Computed values

Calculations on tetragonal Hg2ZnTe3 (mercury zinc telluride) [I-4m2] with DFT (PBEsol) yield an elastic constant C44 of 23.48 GPa, a Poisson's ratio (Hill average) of 0.336, a longitudinal speed of sound in a polycrystal of 3.018 km/s, a transverse speed of sound in a polycrystal of 1.502 km/s and an elastic Debye temperature of 157.5 K.

With SevenNet-0 (machine-learned potential), we obtain for hexagonal TaNb5N6 (tantalum niobium nitride) [P-6m2] an elastic constant C44 of 138.8 GPa, a Poisson's ratio (Hill average) of 0.371, a longitudinal speed of sound in a polycrystal of 6.789 km/s, a transverse speed of sound in a polycrystal of 3.075 km/s and an elastic Debye temperature of 465.5 K.

Experiment gives Lu (P63/mmc) a C44 of 26.79 GPa (single crystal, ultrasonic), a Poisson's ratio of 0.261 (298 K), a longitudinal speed of sound of 2.765 km/s (293 K), a transverse speed of sound of 1.574 km/s (293 K) and a Debye temperature of 159 K (293 K, calorimetric). Calculations on Lu [P63/mmc] with PET-OMat-S (machine-learned potential) yield an elastic constant C44 of 26.16 GPa, a Poisson's ratio (Hill average) of 0.233, a longitudinal speed of sound in a polycrystal of 2.736 km/s, a transverse speed of sound in a polycrystal of 1.614 km/s and an elastic Debye temperature of 172.3 K.

With DFT (PBEsol), we obtain for Heusler ScNi2Sn [Fm-3m] an elastic constant C44 of 80.80 GPa, a Poisson's ratio (Hill average) of 0.323, a longitudinal speed of sound in a polycrystal of 5.280 km/s, a transverse speed of sound in a polycrystal of 2.699 km/s and an elastic Debye temperature of 367.2 K.

With PET-OMat-S (machine-learned potential), we obtain for tetragonal VGeSi [P4/nmm] an elastic constant C44 of 149.4 GPa and a Poisson's ratio (Hill average) of 0.225.

With DFT (PBEsol), we obtain for trigonal SnSi3 (tin silicide) [P3m1] an elastic constant C44 of 35.66 GPa, a Poisson's ratio (Hill average) of 0.262, a Vickers hardness (empirical estimate) of 6.273 GPa, a longitudinal speed of sound in a polycrystal of 5.961 km/s, a transverse speed of sound in a polycrystal of 3.386 km/s and an elastic Debye temperature of 392.7 K.

In experiments on NbC0.5 (alloy, rhombic), the Debye temperature is 662 K (calorimetric). Calculations on trigonal niobium hemicarbide [P-3m1] with SevenNet-0 (machine-learned potential) yield an elastic constant C44 of 39.31 GPa, a Poisson's ratio (Hill average) of 0.370, a longitudinal speed of sound in a polycrystal of 6.185 km/s, a transverse speed of sound in a polycrystal of 2.807 km/s and an elastic Debye temperature of 387.9 K.

Calculations on tetragonal Ti2NbCN2 [I4mm] with PET-OMat-S (machine-learned potential) yield an elastic constant C44 of 137.6 GPa, a Poisson's ratio (Hill average) of 0.244, a longitudinal speed of sound in a polycrystal of 8.822 km/s, a transverse speed of sound in a polycrystal of 5.135 km/s and an elastic Debye temperature of 778.0 K.

As measured, SbCuS2 (Pnma) has a longitudinal speed of sound of 3.13 km/s (single crystal, ultrasound). Calculations on SbCuS2 [P3m1] with PET-MAD-S 1.6 (machine-learned potential) yield an elastic constant C44 of 21.33 GPa, a Poisson's ratio (Hill average) of 0.348, a longitudinal speed of sound in a polycrystal of 4.540 km/s, a transverse speed of sound in a polycrystal of 2.192 km/s and an elastic Debye temperature of 267.9 K.

Calculations on tetragonal Mn2FeNi intermetallic [P4mm] with MEAM (force field) yield an elastic constant C44 of 62.79 GPa, a Poisson's ratio (Hill average) of 0.358, a longitudinal speed of sound in a polycrystal of 5.284 km/s, a transverse speed of sound in a polycrystal of 2.488 km/s and an elastic Debye temperature of 364.5 K.

Calculations on tetragonal In2GaAs3 (indium gallium arsenide) [I-4m2] with DFT (PBEsol) yield an elastic constant C44 of 39.28 GPa, a Poisson's ratio (Hill average) of 0.283, a Vickers hardness (empirical estimate) of 4.537 GPa, a longitudinal speed of sound in a polycrystal of 4.247 km/s, a transverse speed of sound in a polycrystal of 2.336 km/s and an elastic Debye temperature of 260.5 K.

In experiments on Rh (Fm-3m) at ambient pressure, the C44 is 184.1 GPa (single crystal, 300 K), the Poisson's ratio is 0.27, the transverse speed of sound is 3470 m/s and the Debye temperature is 512 K (compiled low-temperature limit). In experiments on Rh (fcc, Fm-3m) at ambient pressure, the longitudinal speed of sound is 6.19 km/s (293 K). With DFT (PBEsol), we obtain for cubic elemental rhodium [Fm-3m] (at 10 gigapascals) an elastic constant C44 of 238.9 GPa, a Poisson's ratio (Hill average) of 0.264, a longitudinal speed of sound in a polycrystal of 6.830 km/s, a transverse speed of sound in a polycrystal of 3.869 km/s and an elastic Debye temperature of 543.1 K.

With SevenNet-l3i5 (machine-learned potential), we obtain for tetragonal TiWAl6 intermetallic [P4/mmm] an elastic constant C44 of 54.61 GPa, a Poisson's ratio (Hill average) of 0.374, a longitudinal speed of sound in a polycrystal of 5.765 km/s, a transverse speed of sound in a polycrystal of 2.587 km/s and an elastic Debye temperature of 349.7 K.

Experimentally, BN (P63mc) has a Knoop hardness of 3400 kgf/mm² (wurtzite), a longitudinal speed of sound of 16000 m/s, or 16 km/s (wurtzite, orientational average, inelastic X-ray scattering), a transverse speed of sound of 11450 m/s, or 11.45 km/s (wurtzite, orientational average, inelastic X-ray scattering) and a Debye temperature of 1400 K (wurtzite, 300 K). Experimentally, BN (cubic, F-43m) has a Poisson's ratio of 0.15. With GFN1-xTB (tight binding), we obtain for w-boron nitride an elastic constant C44 of 308.7 GPa, a Poisson's ratio (Hill average) of 0.145, a Vickers hardness (empirical estimate) of 54.53 GPa, a longitudinal speed of sound in a polycrystal of 15.79 km/s, a transverse speed of sound in a polycrystal of 10.18 km/s and an elastic Debye temperature of 1840 K.

Measurements on Sn (I41/amd) find a C44 of 22 GPa (tetragonal, single crystal, 293 K) and a Poisson's ratio of 0.36. Calculations on β-elemental tin with PET-OMAD-S (machine-learned potential) yield an elastic constant C44 of 17.01 GPa and a Poisson's ratio (Hill average) of 0.398.

In experiments on MgO (Fm-3m), the C44 is 155 GPa (cubic, single crystal, 298 K), the Poisson's ratio is 0.175 (cubic, 293 K, polycrystal average from single-crystal data), the longitudinal speed of sound is 9.696 km/s (rock salt, 293 K, Hill average of single-crystal constants, resonance), the transverse speed of sound is 6.039 km/s (rock salt, 293 K, Hill average of single-crystal constants, resonance) and the Debye temperature is 946 K (limit as T approaches 0 K). With DFT-LDA, we obtain for cubic magnesium monoxide [Fm-3m] an elastic constant C44 of 152.3 GPa, a Poisson's ratio (Hill average) of 0.187, a longitudinal speed of sound in a polycrystal of 9.769 km/s, a transverse speed of sound in a polycrystal of 6.059 km/s and an elastic Debye temperature of 955.3 K.